Calculated properties

When AgLi2Pb (F-43m) is measured, the volume is 18.61 Å³/atom (diffraction). AgLi2Pb [F-43m] was studied in r²SCAN, where its cell volume per atom equals 18.7 Å³ per atom.
O1-NiO2 [P-3m1] (-3% uniaxial strain along [0001]) was studied in HSE06+D3, where its cell volume per atom equals 9.8 Å³ per atom.
Experiment gives BCr2 (I4/mcm) a volume of 9.67 Å³/atom (diffraction). tetragonal BCr2 was studied in GGA-PBEsol, where its cell volume per atom equals 9.1 Å³ per atom.
As measured, SbSn (Fm-3m) has a volume of 28.79 Å³/atom (diffraction). SbSn [Pmma] (SL with (m, n) = (3, 3)) was studied in r²SCAN, where its cell volume per atom equals 28.4 Å³ per atom.